Q: What does PBEsol+DMFT give for the (110) surface plane of tetragonal RuCoCu2 in P4/mmm (7.1 Å film)?
A: The electronic heat capacity coefficient γ is 54.48 mJ/(mol K²).

Q: What does r²SCAN, harmonic, at constant volume give for tetragonal Y5AsS4 in I4/m (element: Y)?
A: The harmonic heat capacity at 298 K by r2SCAN is 231 J/(mol K).

Q: What does r2SCAN give for CaLaSi3 in Cmcm?
A: The energy above hull is 13 meV/atom, the cohesive energy is 4.66 eV/atom, the states at Fermi level is 0.43 per eV per atom, the unenhanced Sommerfeld coefficient is 5.10 mJ/(mol K²) and the density is 3.90 g/cm³.

Experiment gives NbS2 (P63/mmc) a Sommerfeld coefficient of 18.39 mJ/(mol K²) (below 10 K, from the heat capacity, on a polycrystal).
Task: estimate the PBEsol+DMFT result for 1T-niobium disulfide (NbS2) in P-3m1.
Answer: electronic heat capacity coefficient γ 5.448 mJ/(mol K²)